Q: What does HSE give for trigonal Rb3CaPb2F9 in P-3m1?
A: The calculated smallest direct band-gap energy E_g,dir is 5.27 eV, the calculated band gap including spin-orbit coupling is 4.47 eV and the calculated lowest direct energy gap with spin–orbit effects is 4.47 eV.

Q: What does r²SCAN give for orthorhombic MoZn3 in Cmmm?
A: The Mo 4d PDOS at E_F (states/eV/Mo atom) is 0.34 and the Zn 3d PDOS at E_F (states/eV/Zn atom) is 0.005.

Q: What does r²SCAN give for tetragonal Rh4AgZnGa2 in P4/mmm?
A: The average Bader volume per Rh atom is 16.1 Å^3, the average Bader volume per Ag atom is 14.1 Å^3, the average Bader volume per Zn atom is 10.3 Å^3 and the average Bader volume per Ga atom is 11.4 Å^3.

Task: estimate the PET-OMat-S (machine-learned potential) result for orthorhombic AgAlO2 in Pna21.
Answer: atomic volume 13.2 Å³ per atom
Measurements on it find a volume of 12.73 Å³/atom (diffraction).

Task: estimate the r²SCAN result for monoclinic Ba3Pd4P4 in C2/m.
Answer: C44 30.1 GPa, C55 42.6 GPa, C66 36.3 GPa, C15 -1.8 GPa, C25 2.3 GPa and C35 -1.9 GPa

Task: estimate the r²SCAN result for the 189Os Mössbauer spectrum of cubic TaRuOsAl in F-43m.
Answer: isomer shift δ at the Os site referred to the iridium-189 source -0.07 mm/s and e²qQ for Os 0.00 mm/s

Task: estimate the r²SCAN result for orthorhombic Cr2Rh3Ir3 in Pmmm.
Answer: local magnetic moment on Cr 2.43 μ_B

Task: estimate the r2SCAN+U result for rhombohedral NiCo2AsO6 in R3.
Answer: net magnetization 0.00 μ_B/atom

Q: What does r2SCAN+rVV10 give for tetragonal BaCuN in P42/mmc?
A: The bulk elastic modulus is 83 GPa.

Task: estimate the r²SCAN result for ZrRuO4 in P21/c.
Answer: ρ_calc 6.37 g/cm³, decomposition energy (negative if stable) 72 meV atom⁻¹ and energy of cohesion 6.29 eV atom⁻¹

Task: estimate the r²SCAN result for the In 3d level in monoclinic ordered In0.75Ga0.25N in Cm (reference: indium, in space group 139).
Answer: VBM-referenced binding energy (BE) 442.98 eV, core-electron binding energy shift (ΔCEBE) -0.92 eV, initial-state core-level shift -1.98 eV and core-level shift due to final-state effects 1.06 eV

Q: What does r²SCAN give for LaIrSn2 in Cmcm?
A: The spectral position of the reflectivity minimum is 420 nm and the reflectance R(λ_dip) is 38 %.